Computed values

F$_{6}$InTa (Fm$\bar{3}$m) | HSE06 | theoretical band gap 5.2 eV
Zr2Si (I4/mcm), (112) surface | r2SCAN | surface energy 2.1 J/m²
MoO$_{12}$Tl$_{2}$U$_{3}$ (C2/m) | r²SCAN+U | site moments (Mo) 1.04 μB
BeCd$_{3}$O$_{4}$ (Pmn2$_{1}$) | r2SCAN | gap slope with pressure 5.6 meV/GPa | theoretical gap slope with log volume -0.72 eV | theoretical least direct gap slope with log volume -0.72 eV | hydrostatic bulk modulus 129 GPa
Hf3S4Te2 (C2/m), -2% biaxial strain in the (100) plane | LDA | density of states within about 0.2 eV of the Fermi level 0.152 states/eV per atom
LaY4Au5 (P4/mmm) | r2SCAN | shear modulus 31.0 GPa | Young's modulus 83.5 GPa | Poisson ratio 0.35 | density 10.3 g/cm³ | hydrostatic bulk modulus 89.8 GPa | universal anisotropy index 0.04
Ba2EuCu3O7 (Pmmm) | r2SCAN | mean Bader basin volume (Ba) 21.8 Å³ | mean Bader basin volume (Eu) 14.2 Å³ | mean Bader basin volume (Cu) 10.5 Å³ | mean Bader basin volume (O) 12.1 Å³
Cd$_{3}$MgTe$_{4}$ (Amm2), $\mathrm{Sn_{Te}}$ | the study of a defect (r²SCAN+rVV10, against HSE06's band edges, with one trapped carrier's self-interaction removed) | defect's formation energy in mid-gap, under the growth that favours it 1.94 eV
Pd$_{3}$Zr (P6$_{3}$/mmc) | r2SCAN | volume 16 Å³ per atom
cubic HgTe (F$\bar{4}$3m), at 2 GPa | LDA | volume 32 Å³ per atom [measured: HgTe (F-43m) at ambient pressure: volume = 33.50 Å³/atom (diffraction)]
CaHf$_{2}$Ir$_{3}$ (P4/mmm) | r2SCAN | interband ε2 (3 eV) 9.8 | interband ε2 (5 eV) 13
H$_{6}$IrY (R$\bar{3}$m) | r2SCAN | field gradient Vzz (Y) 2.13 ×10²¹ V/m² | field gradient's asymmetry (Y) 0.00 | field gradient Vzz (H) 1.25 ×10²¹ V/m² | field gradient's asymmetry (H) 0.27 | quadrupole coupling size (H) 0.087 MHz | highest NQR line (H) 0.071 MHz
Al$_{2}$Ba$_{2}$Mg (C2/m) | r2SCAN | volume 34 Å³ per atom
HfO$_{4}$Zr (Pc), $\mathrm{Si_{Hf}}$-$\mathrm{v_{Hf}}$ associate, an ordered alloy | PBE0 (remark: the host may rearrange around Si_Hf–v_Hf(0); the host may rearrange around Si_Hf–v_Hf(-1)) | transition level above valence band (0/-1) 2.15 eV
CsLaNi$_{4}$P$_{4}$ (P4/nmm) | r2SCAN | density 5.64 g/cm³ | energy above competing phases 38 meV/atom | cohesive energy 4.48 eV/atom | states at Fermi level 0.58 per eV per atom
CaGa4Se7 (Pmn21) | r²SCAN+rVV10 | bulk over shear modulus 1.59 | longitudinal sound speed 3.10 km/s | transverse sound speed 1.81 km/s | mean sound speed 2.01 km/s | Debye temperature 200 K | minimum lattice thermal conductivity 0.42 W/(m K)